| crystal | symmetry | measured | theory | result |
|---|---|---|---|---|
| C10H20Br2GeS4 | P2/c | - | r2SCAN+rVV10 shifted to the HSE06 gap | refractive index at 589 nm (along b) 1.85; refractive index at 589 nm (at 11° from c) 1.88; refractive index at 589 nm (at 33° from a) 1.98 |
| KZnMnCl5 | C2/c | - | r2SCAN+U+rVV10 shifted to the HSE06 gap | refractive index at 589 nm (at 9° from a) 1.73; refractive index at 589 nm (along b) 1.74; refractive index at 589 nm (nearly perpendicular to the ab plane) 1.76 |
| K3Ca2RuO6 | C2/m | - | r2SCAN shifted to the HSE06 gap | refractive index at 589 nm (perpendicular to the ab plane) 2.01; refractive index at 589 nm (along a) 2.08; refractive index at 589 nm (along b) 2.09 |
| MnSn(BO3)2 | R-3 | refractive index = 1.854 (tusionite, dolomite type, at 589 nm, in the basal plane), refractive index = 1.757 (tusionite, dolomite type, at 589 nm, along c) | r2SCAN+U shifted to the HSE06 gap | refractive index at 589 nm (across c) 1.85; refractive index at 589 nm (along c) 1.76 |
| scheelite-type neodymium(III) arsenate | - | - | r2SCAN shifted to the HSE06 gap | refractive index at 589 nm (across c) 1.90; refractive index at 589 nm (along c) 1.88 |
| Rb2HoTmSe4 | P2/m | - | r2SCAN+rVV10 shifted to the HSE06 gap | refractive index at 589 nm (perpendicular to the ab plane) 2.31; refractive index at 589 nm (along b) 2.45; refractive index at 589 nm (along a) 2.45 |
| BaP | Pbca | - | r2SCAN+rVV10 shifted to the HSE06 gap | refractive index at 589 nm (along a) 3.64; refractive index at 589 nm (along b) 3.55; refractive index at 589 nm (along c) 3.80 |
| C17H19IN2O | P-1 | - | r2SCAN+rVV10 shifted to the HSE06 gap | refractive index at 589 nm (at 47° from c) 1.69; refractive index at 589 nm (at 13° from a) 1.95; refractive index at 589 nm (at 40° from b) 2.37 |
| Cs2Cu3VF12 | C2/m | - | r2SCAN+U shifted to the HSE06 gap | refractive index at 589 nm (at 11° from c) 1.58; refractive index at 589 nm (along b) 1.62; refractive index at 589 nm (at 21° from a) 1.63 |
| Rb2LiNbS4 | Fddd | - | r2SCAN+rVV10 shifted to the HSE06 gap | refractive index at 589 nm (along a) 2.26; refractive index at 589 nm (along b) 2.20; refractive index at 589 nm (along c) 2.15 |
| RbTlZnF6 | P312 | - | r2SCAN shifted to the HSE06 gap | refractive index at 589 nm (across c) 1.48; refractive index at 589 nm (along c) 1.45 |
| In2Te2S | C2/m | - | r2SCAN+rVV10 shifted to the HSE06 gap | refractive index at 589 nm (perpendicular to the bc plane) 2.89; refractive index at 589 nm (along c) 2.96; refractive index at 589 nm (along b) 3.14 |
| Ca2Rh3O8 | C2/m | - | r2SCAN shifted to the HSE06 gap | refractive index at 589 nm (at 21° from b) 1.96; refractive index at 589 nm (at 38° from a) 1.95; refractive index at 589 nm (at 25° from c) 2.56 |
| Eu3NbO7 | P-1 | - | r2SCAN shifted to the HSE06 gap | refractive index at 589 nm (along c) 2.12; refractive index at 589 nm (at 34° from a) 2.15; refractive index at 589 nm (at 31° from b) 2.33 |
| CaWSbO6 | C2/c | - | r2SCAN+U shifted to the HSE06 gap | refractive index at 589 nm (at 8° from c) 2.00; refractive index at 589 nm (nearly perpendicular to the bc plane) 2.22; refractive index at 589 nm (along b) 2.85 |
| Ti2ON2 | P1 | - | r2SCAN shifted to the HSE06 gap | refractive index at 589 nm (at 42° from b) 3.28; refractive index at 589 nm (at 25° from a) 3.34; refractive index at 589 nm (at 36° from c) 3.38 |
| tricalcium tellurate | R-3 | - | r2SCAN shifted to the HSE06 gap | refractive index at 589 nm (across c) 1.79; refractive index at 589 nm (along c) 1.78 |
| Rb4OsO4 | C2/m | - | r2SCAN shifted to the HSE06 gap | refractive index at 589 nm (at 25° from a) 1.81; refractive index at 589 nm (at 17° from b) 2.01; refractive index at 589 nm (at 46° from c) 2.02 |
| Ca3Cd(CO3)4 | R32 | - | r2SCAN shifted to the HSE06 gap | refractive index at 589 nm (across c) 1.72; refractive index at 589 nm (along c) 1.54 |
| monoclinic thallium gallium selenide | - | refractive index = 2.91 (at 700 nm, in the basal plane, 300 K, reflection and transmission) | r2SCAN+rVV10 shifted to the HSE06 gap | refractive index at 589 nm (along b) 2.99; refractive index at 589 nm (at 5° from a) 2.99; refractive index at 589 nm (nearly perpendicular to the ab plane) 3.23 |